According to r2SCAN, Ru on Hf's site in amorphous La2Hf2O7 (mean over sites, Fermi level at the valence band's top, against hcp Ru and hcp Hf) (remark: the same calculation in HSE06 failed its lab check; a learned potential made the glass) has a formation energy in charge state +2 of 6.30 eV, a formation energy in charge state +1 of 6.50 eV, a formation energy in charge state 0 of 8.11 eV, a formation energy in charge state -1 of 10.33 eV and a formation energy in charge state -2 of 12.97 eV.
At the r2SCAN level, Rh4Sn3Sb (Pm, monoclinic) shows a single-crystal elastic constant C46 of -0.4 GPa.
At the r2SCAN level, Sc9HfIn2 (P4/mmm, tetragonal) (remark: metallic, and in good metals electrons carry most of the heat) shows a bulk-to-shear modulus ratio of 1.61, a longitudinal speed of sound of 4.98 km/s, a transverse elastic wave velocity vt of 2.90 km/s, an average sound velocity of 3.22 km/s, a Debye temp. of 334 K and a lower limit of lattice thermal conductivity of 0.73 W m⁻¹ K⁻¹.
According to HSE06, Ra2MgReO6 (Fm-3m) has a largest magnitude of the magnetisation integrated over one Re-centred atomic sphere of 0.46 μB.
According to r2SCAN+rVV10, amorphous As10Se60Te30 (remark: a learned potential made the glass; its conductivities tend to be high) has a glass-limit thermal conductivity at 300 K from Cahill's formula of 0.24 W m⁻¹ K⁻¹, a Cahill-Pohl minimum thermal conductivity at high temperature of 0.24 W m⁻¹ K⁻¹, a longitudinal sound velocity of 2.09 km/s and a transverse speed of sound of 1.11 km/s.
According to r2SCAN with HSE06 band edges, a Ga-on-S antisite defect (Ga_{S}) in Y3GaS6 (Cmc2_1, orthorhombic) (crystallographic site 4a located at 0, 0.46, 0.77) (remark: further charges may be stable) has a number of singly occupied orbitals in the +3 charge state of 0.00, a number of singly occupied orbitals in the +2 charge state of 1, a number of singly occupied orbitals in the +1 charge state of 0.00, a number of singly occupied orbitals in the 0 charge state of 1, a number of singly occupied orbitals in the -1 charge state of 2 and a number of singly occupied orbitals in the -2 charge state of 1.
At the r2SCAN level, V4ZnC3 (P63/mmc) shows an atomic volume of 10 A^3/atom.
At the r2SCAN+U and HSE06 level, BaSrMnO4 (I4mm) shows a position of the strongest infrared absorption band of 230 cm^-1, an absolute infrared intensity of the most intense band of 6564 km/mol, an IR intensity summed over all modes of 9866 km/mol and a highest longitudinal-optic (LO) polar mode frequency of 674 cm^-1.
At the r2SCAN level, InMo3Se3 (P6_3/m, hexagonal) shows a CIE L* of 74, a CIELAB a* (+ red, − green) of -2, a CIELAB b* of 1 and a C* (CIELAB color) of 3.
At the r2SCAN+rVV10 level, Hf2GaC (R-3m, rhombohedral) shows an electronic DOS in a window of about ±0.2 eV centered on the Fermi energy of 0.257 states/eV per atom and a ⟨vF⟩ of 6.956 10⁵ m/s.
According to r2SCAN+D4, the Bi2CdSe4(0001) surface (R-3m, rhombohedral) has a valence band maximum below the vacuum level of 6.0 eV.
According to GW (G0W0 from r2SCAN), Ag2CO3 (P2_1/m, monoclinic) has a calculated band gap of 2.2 eV. In the lab, it shows a band gap of 2.36 eV (monoclinic, powder, UV-vis diffuse reflectance).
According to r2SCAN, a CaSi contact to 6H-SiC (0001) has an energy per unit interface area of 1.95 J/m^2.
At the r2SCAN+U+rVV10 level, MoN2F4 (P-1, triclinic) shows a net magnetization of 0.0 μ_B/atom.
At the r2SCAN level, kyanite (Al2SiO5) (uniaxial [100] strain of -2.4%) shows a harmonic average of the effective mass of holes over crystal directions of 2.571 m0 and a uniaxial tensile stress (negative in compression) of -9.115 GPa.
According to r2SCAN, CoNb8N9 (P-6m2, hexagonal) has a mass density of 7.60 g/cc, a cohesive energy (E_coh) of 6.70 eV atom⁻¹ and a total DOS at the Fermi energy of 0.178 per eV per atom.
According to r2SCAN, the (101) surface of Zn2SnGeP4 (I-4) (ending in P over Zn, P and Ge) has a work function Φ of 5.2 eV.
At the r2SCAN level, K4IrO4 (C2/m, monoclinic) shows an O rms displacement from equilibrium along a, ⟨u_a²⟩^(1/2), at 298 K of 0.163 angstrom, an O rms displacement from equilibrium along b, ⟨u_b²⟩^(1/2), at 298 K of 0.101 angstrom and a square root of the c-axis mean-square displacement (MSD) of O at 298 K of 0.146 angstrom.
At the r2SCAN+rVV10 level, In3Se4 (R-3m, rhombohedral) shows a square root of the c-axis mean-square displacement (MSD) of In at 298 K of 0.134 angstrom, a root-mean-square displacement of indium perpendicular to the c axis at 298 K of 0.115 angstrom, a square root of the c-axis mean-square displacement (MSD) of Se at 298 K of 0.113 angstrom and a root-mean-square displacement of selenium perpendicular to the c axis at 298 K of 0.114 angstrom.
According to r2SCAN+rVV10 shifted to the HSE06 gap, Na2HgOCl2 (Cmcm, orthorhombic) has a n∞ of 1.69, a high-frequency relative permittivity of 2.84, a refractive index at a wavelength of 589 nm of 1.71, an optical birefringence (λ → ∞) of 0.117, a birefringence (λ = 589 nm) of 0.127 and an Abbe number of 34.
According to r2SCAN+rVV10, MoN (10−10) covered by Mo (110) has a work of separation (WoS) of 4.04 J/m^2, a W_adh (upper limit 2 × metal surface energy) of 4.04 J/m^2, an angle of contact of 79 ° and an interface spacing of 1.62 angstrom.
According to r2SCAN, BaSrPb2Sn2 (P2/m) has a B0 of 35 GPa.
According to r2SCAN, the Sr14Al8Ge3(10-11) surface (R-3, rhombohedral) (terminated by Sr2Al (out of Sr3Al2), with Al beneath, from the bulk band edges) has a surface electron affinity (EA) of 2.9 eV.
At the r2SCAN level, chalcopyrite CuGaSe2 shows a thermal expansion coefficient along the a axis at 300 K of 10.8 10⁻⁶/K, a linear thermal expansion coefficient αb at 300 K of 10.8 10⁻⁶/K and an axial thermal expansivity αc at 300 K of 7.6 10⁻⁶/K. Measurements on it find a linear thermal expansion coefficient of 13.1 10⁻⁶/K (in the basal plane, 295 K) and a linear thermal expansion coefficient of 5.2 10⁻⁶/K (along c, 295 K).
According to r2SCAN, Rh4Pd (Immm, orthorhombic) has a Drude plasma frequency of 7.29 eV, a √⟨v_F²⟩ of 4.53 ×10⁵ m/s, a ρλ of 4.55 ×10⁻¹⁶ Ω m², a minimum plasma frequency of 6.75 eV, a max. plasma freq. of 7.83 eV and a ρ × λ (best axis) of 3.94 ×10⁻¹⁶ Ω m².
At the HSE06 level, 4H-SiC (initial symmetry P63mc, configuration 2) shows a calculated lowest direct bandgap of 4.375 eV. When SiC (3C, F-43m) is measured, the smallest direct gap is 6.0 eV (298 K).
At the PBEsol level, W substituting for Sn in pyrite-type SnO2 (Pa-3) (1 in 8) shows an energy of substitution of 0.1 eV.
According to r2SCAN, Sc5Pd4Zn (P4/mmm, tetragonal) has an interband contribution to ε2 at 0.5 eV of 38, an interband contribution to ε2 at 0.75 eV of 19, an interband contribution to ε2 at 1 eV of 20, an interband contribution to ε2 at 1.25 eV of 12, an interband contribution to ε2 at 1.5 eV of 10 and an interband contribution to ε2 at 2 eV of 6.1.
At the r2SCAN level, La2RhPd3Si4 (P-4m2, tetragonal) shows a 450 nm reflectance of 47 %, a 550 nm reflectance of 45 %, a 633 nm reflectance of 53 % and a 650 nm reflectance of 52 %.
According to r2SCAN, CaZnHgF6 (Imm2, orthorhombic) has a calculated band gap of 3.2 eV.
According to r2SCAN+rVV10 with HSE06 band edges, a substitutional Zr impurity at the Y site (Zr_{Y}) in SrY2S4 (Cmcm, orthorhombic) (remark: further charges may be stable) has a number of singly occupied orbitals in the +1 charge state of 0.00 and a number of singly occupied orbitals in the 0 charge state of 1.
At the r2SCAN level, La2PdCuAs2O2 (P-4m2) shows a n(Cu 3d) per atom summed over filled states of 9.7, a mean energy of the filled copper 3d states measured from the Fermi level of -3.17 eV, a n(As 4s) per atom summed over filled states of 1.7, a mean energy of the filled arsenic 4s states measured from the Fermi level of -11.36 eV, a n(As 4p) per atom summed over filled states of 3.8 and a mean energy of the filled arsenic 4p states measured from the Fermi level of -3.28 eV.